Measured properties

Task: give the experimental result for SiO2 (stishovite, P42/mnm, Z = 2, 298 K, X-ray diffraction).
Answer: volume of the conventional unit cell 46.54 Å³, or 7.76 Å³ per atom

Q: What volume of the conventional unit cell has been measured for ZrGa3 (I4/mmm, 8 atoms per cell, diffraction)?
A: 137.6 Å³, or 17.21 Å³ per atom.